DFT results

1. thallium pyrovanadate (space group P3̄m1): DFT-HSE06 calculated band gap 3.25 eV
2. MgZnSSe (space group P2/m), at 6 GPa: vdW-DF-cx calculated band gap 0.00 eV
3. CuAgCdGeSe₂Te₂ (space group P1): r2SCAN0 calculated band gap 1.46 eV
4. intermetallic MoRu₂Zn (space group Fm3̄m), at 10 GPa: DFT-HSE06 calculated band gap 0.00 eV
5. LuScMn₂Ru₂Ge₄ (space group C222): PBEsol+DMFT calculated band gap 0.00 eV
6. Ba3Sn3N4 (space group P21): DFT-r2SCAN calculated band gap 0.00 eV
7. RbLiZrTe3 (space group P21/m): DFT-HSE06 calculated band gap 0.95 eV
8. BaAgB₉O₁₅ (space group R3c): DFT-r2SCAN calculated band gap 4.40 eV
9. calcium nitride (CaN₆) (space group Fddd), -2.4% biaxial strain in the (100) plane: B3PW91 calculated band gap 5.01 eV
10. cesium zinc uranium sulfide (CsZnUS₃) (space group Cmcm): DFT-HSE06 calculated band gap 0.96 eV
11. AgHg2ScSe4 (space group I-42m), on the lattice of AgHg2AlSe4: evGW@r2SCAN calculated band gap 1.73 eV
12. Sr₂SiTe₂Se₂ (space group P2₁/m): DFT-HSE06 calculated band gap 1.68 eV
13. lithium cobalt fluoride (LiCo₅F₁₂) (space group Cmmm): DFT-HSE06 calculated band gap 0.45 eV
14. copper cobalt chromium fluoride (CuCoCrF₆) (space group P3̄1c): DFT-HSE06 calculated band gap 2.42 eV
15. Cd₂Hg₄Se₃S₃ (space group P1), +2% biaxial strain in the (010) plane: DFT-HSE06 calculated band gap 0.52 eV
16. TaP₄S₆Cl₅ (space group P1̄): DFT-HSE06 calculated band gap 2.98 eV
17. silver lanthanum molybdate (space group I4̄): RS-DDH+SOC calculated band gap 4.43 eV
18. RuAu7 (space group I4/mmm): DFT-HSE06 calculated band gap 0.00 eV
19. C₈H₁₆N₂O₄ (space group P2₁): DFT-HSE06 calculated band gap 6.20 eV
20. rhombohedral dichromium trisulfide (space group R3̄): DFT-HSE06 calculated band gap 1.34 eV [measured: band gap = 0.98 eV (powder, UV-Vis absorption)]
21. cubic aluminium phosphide, on the r2SCAN structure: G₀W₀@HSE06 calculated band gap 2.85 eV [measured: band gap = 2.5 eV (4 K, excitonic edge of the indirect gap)]
22. MgCd₄SeTe₄ (space group Imm2): B3PW91 calculated band gap 1.97 eV
23. TiNiSi (space group F-43m): DFT-HSE06 calculated band gap 1.03 eV
24. SrHfP₂O₈ (space group P3̄): HSE12 calculated band gap 6.53 eV
25. BeZnPo₂ (space group I4̄2d): HSE06+D3 calculated band gap 1.65 eV
26. K2CdSnBr6 (space group R3): evGW0@r2SCAN calculated band gap 3.38 eV
27. USe₂Br₂ (space group C2/m): DFT-HSE06 calculated band gap 2.21 eV
28. francium potassium telluride (FrKTe₄) (space group P4/mmm): DFT-HSE06 calculated band gap 0.00 eV
29. lead cadmium sulfide (Pb₂CdS₃) (space group Immm): DFT-HSE06 calculated band gap 1.21 eV
30. Ba1.5Sr0.5SiO4 (space group Pnma), random alloy: DFT-HSE06 calculated band gap 6.34 eV
31. Cs2SnPbSb2 (space group Pm): DFT-HSE06 calculated band gap 0.56 eV
32. PbLa₄Si₃O₁₃ (space group P6₃): DFT-HSE06 calculated band gap 5.87 eV